compound & space group & case & functional & remark & theoretical energy band gap [eV] & experiment \\
\hline
monoclinic KTlMnBr$_{4}$ & P2$_{1}$/m, No. 11 & - & HSE & - & 4.65 & - \\
triclinic TlTeH & P$\bar{1}$, No. 2 & +0.8% biaxial strain parallel to (100) & B3LYP & doubtful: the step to a band edge, which was taken from another method's bands, may not hold here & 0.73 & - \\
Nb2O2IBr3 & P1 & +1% uniaxial strain along [010] & rVV10 & - & 0.71 & - \\
orthorhombic HfMg$_{5}$ & Cmmm, No. 65 & - & HSE & - & 0.00 & - \\
monoclinic ZrV$_{2}$WN$_{2}$ & P2$_{1}$/m, No. 11 & - & HSE12s & - & 0.00 & - \\
tetragonal PbZnS$_{2}$ & P4/mmm, No. 123 & keeping the PbZnSe$_{2}$ lattice & HSE & - & 0.00 & - \\
rhombohedral Fr$_{2}$RbV$_{3}$F$_{12}$ & R$\bar{3}$, No. 148 & - & HSE & - & 3.35 & - \\
cubic Ca$_{6}$HfO$_{8}$ & Fm$\bar{3}$m, No. 225 & - & r2SCAN0 & - & 6.98 & - \\
B6As5Sb & Cm & +1% biaxial strain in the (001) plane & r²SCAN & - & 1.01 & - \\
Ba6NO3F2 & C2/m & (010) surface, 11.7 Å film & HSE & - & 0.00 & - \\
CsCaTiBr6 & C2 & - & HSE & - & 2.66 & - \\
YCuO3 & Pbcm & - & HSE & - & 2.53 & - \\
orthorhombic Sr$_{3}$Sn$_{2}$O$_{7}$ & Cmcm, No. 63 & - & N12 & - & 2.42 & - \\
monoclinic HgAlInSe$_{2}$Te$_{2}$ & C2, No. 5 & - & SCAN & - & 1.12 & - \\
orthorhombic TlCuPuSe$_{3}$ & Cmcm, No. 63 & - & HSE & - & 0.57 & - \\
rhombohedral V$_{2}$WC$_{2}$ & R3m, No. 160 & - & PBEsol+DMFT & - & 0.00 & - \\
Ga2SiTe & I-42d & +2% uniaxial strain along [001] & HSE & - & 1.38 & - \\
orthorhombic LaPt$_{10}$Bi & Pmmm, No. 47 & - & HSE & - & 0.00 & - \\
molybdenite (moly disulfide) & P6$_{3}$/mmc, No. 194 & - & HSE & - & 1.44 & - \\
orthorhombic AgGaP$_{2}$S$_{6}$ & Pbca, No. 61 & - & HSE & - & 3.33 & - \\
Sr2ZnSn2OS6 & P-421m & on the r2SCAN structure & HSE & - & 3.12 & band gap = 3.52 eV \\
trigonal ordered Mg$_{0.5}$Zn$_{0.5}$S & P3m1, No. 156 & -1.2% biaxial strain parallel to (0001) & DD-RSH-CAM & - & 4.45 & - \\
tetragonal MnIr$_{2}$Ga & P4/mmm, No. 123 & - & HSE & - & 0.00 & - \\
SrAgScTe3 & C2/m & - & HSE & - & 0.84 & - \\
rhombohedral Rh$_{4}$Bi$_{3}$PS$_{4}$ & R3, No. 146 & - & HSE & - & 1.04 & - \\
bobierrite (Mg$_{3}$(PO$_{4}$)$_{2}$·8H$_{2}$O) & - & - & r2SCAN+rVV10 & - & 5.68 & - \\
Cs3K2VF9 & C2/m & - & HSE & - & 3.40 & - \\
orthorhombic La$_{2}$SiO$_{4}$Te & Pbcm, No. 57 & - & HSE & - & 3.12 & - \\
beta-tantalum oxide nitride & - & - & HSE & - & 3.14 & optical gap = 2.4 eV (at an unstated temperature, by diffuse reflectance) \\
orthorhombic KCd$_{2}$Cl$_{5}$ & Cmcm, No. 63 & - & HSE & - & 4.17 & - \\
cubic YRhTe & F$\bar{4}$3m, No. 216 & -2.4% biaxial strain parallel to (111) & r²SCAN & - & 0.57 & - \\
AuAgSb & F-43m & (110) surface, 13.6 Å film & HSEsol & - & 0.00 & - \\